First-principles data

Cr₈As₃P (space group P4mm); r2SCAN; magnetic moment 0.0 μB per atom
4H-zinc sulfide, started as P63mc; PET-OMAD-S (machine-learned potential) (remark: without LO-TO splitting); highest zone-center phonon 336 cm⁻¹; vs measured: ZnS (F-43m): highest zone-centre phonon = 277.5 cm⁻¹ (16 K, Raman scattering)
cubic perovskite calcium stannate (space group Pm-3m); PBE; volume 14 Å³ per atom; vs measured: volume = 10.97 Å³/atom (diffraction)
Li₂ScInBr₆ (space group Cmc2₁); r2SCAN+rVV10; density 4.03 g/cm³; energy above competing phases 34 meV/atom; cohesive energy 3.49 eV/atom
orthorhombic gadolinium aluminate, pH: 7; a Pourbaix diagram (r2SCAN, with tabulated energies of ions and oxides); driving force to decompose in water at pH 7 and 0 V 0.08 eV per atom; share of its atoms other than O and H that dissolve or leave as gas at pH 7 and 0 V 50 %
cubic Na3SbSe4 (space group I-43m); r2SCAN+rVV10; density 4.11 g/cm³; energy above competing phases -3 meV/atom; cohesive energy 3.00 eV/atom
calcium selenide (space group Fm-3m), on the lattice of CaS; PBEsol; mean distance to the nearest neighbour 2.816 Å; mean distance from the Se site to its 6 nearest neighbours 2.816 Å
3R-silver chromite, double counting: following, kelvin: 600; PBEsol+DMFT at 600 K, paramagnetic; paramagnet's gap by DMFT 2.1 eV; paramagnet's largest lasting local moment along one axis by DMFT 2.9 μB; largest instantaneous local moment along one axis by DMFT 3.06 μB; vs measured: AgCrO2 (R-3m): band gap = 1.68 eV